Calculated properties

Crystal & Symmetry & System & expt. & Theory & Remark & Result \\
\hline
WSe$_{2}$/Cu$_{2}$WS$_{4}$ heterobilayer & - & - & - & r2SCAN+rVV10 & - & interlayer binding energy 14.46 meV Å⁻²; vertical distance between the layers 3.354 Å; interface dipole barrier -0.049 eV \\
IrMg$_{2}$Ca & Cmcm, no. 63 & +1% biaxial strain parallel to (001), zero out-of-plane strain & - & GGA-PBEsol & - & density of states within about 0.2 eV of the Fermi energy 0.410 states/eV per atom; elastic strain energy 1.620 meV per atom; avg. in-plane stress (+ = tension) 1.223 GPa \\
C$_{5}$H$_{5}$BrClN & Pca2$_{1}$, no. 29 & pressurized to 0.5 GPa & - & PET-OMat-S+D3(BJ) (machine-learned potential) & without LO-TO splitting & highest Γ-point phonon frequency 3175 cm^-1 \\
Be$_{2}$MgP$_{2}$ & P$\bar{3}$m1, no. 164 & - & - & r2SCAN shifted to the HSE06 gap & - & theoretical blueshift of the absorption onset from the bandgap 2.51 eV; photon energy hν at the 10 per micron onset of direct absorption 4.06 eV; direct absorption coefficient at 589 nm 0.00 per μm; maximum theoretical PV efficiency for a 0.5-micrometer-thick absorber (direct absorption only) 0.1 % \\
MnNbSi & Pnma, no. 62 & - & MnNbSi (P-62m): volume 14.07 Å³/atom (diffraction) & r2SCAN meta-GGA & - & cell volume per atom 14.1 Å³ per atom \\
FrRbTeF6 & P3 & - & - & r2SCAN meta-GGA & - & E$_{hull}$ 3 meV per atom; mass per unit volume 5.29 g/cm3; DFT+SOC formation energy -2.620 eV atom⁻¹ \\
X2-Y$_{2}$SiO$_{5}$ & - & N incorporated on the O sublattice, Wyckoff site 8f, x = 0.09, y = 0.5, z = 0.14, optimal growth conditions for forming this defect & - & r2SCAN with HSE06 band edges & - & formation energy in the +3 charge state with the Fermi level at the valence band maximum -1.76 eV; formation energy in the +2 charge state with the Fermi level at the valence band maximum -1.13 eV; formation energy in the 0 charge state with the Fermi level at the valence band maximum 2.23 eV; formation energy in the -1 charge state with the Fermi level at the valence band maximum 4.85 eV \\
TaLuO$_{4}$ & I4$_{1}$/a, no. 88 & vacancy on the O sublattice & - & r2SCAN with HSE06 band edges & further charges may be stable & zero-phonon line for hole capture in charge state +1 3.55 eV; reorganization energy for hole capture by the q = +1 defect 1.30 eV; average phonon energy for hole capture in charge state +1 47 meV; lower-bound estimate of the Huang–Rhys parameter S for hole trapping in charge state +1 28.0; classical hole capture barrier from the configuration coordinate diagram (initial charge +1) 0.97 eV; peak photon energy emitted if hole capture by the +1 charge state is radiative 2.25 eV \\
Al$_{12}$V & Im$\bar{3}$, no. 204 & - & - & r2SCAN+SOC & - & density of states within about 0.4 eV of the Fermi energy 0.501 states/eV per atom \\
SnLa$_{2}$CaO$_{6}$ & R3, no. 146 & - & - & MACE-MPA-0 (machine-learned potential) & - & lowest ω$_{opt}$(Γ) (< 0 if imaginary) 110.7 cm^-1 \\
Mo$_{2}$Ba$_{3}$O$_{7}$ & I4/mmm, no. 139 & (105) facet, top layer O, then half a layer of O, O and Ba & - & r2SCAN+U & - & shift of the outer O atoms toward the vacuum, relative to the slab midplane -0.34 Å \\
FeGeSi$_{30}$ & P1, no. 1 & - & - & r2SCAN shifted to the HSE06 gap & - & 589 nm refractive index along an indicatrix axis inclined at 26° to a 4.26; refractive index at 589 nm at 51° to the c axis 4.39; n(589 nm) at 30° from the b axis 4.63 \\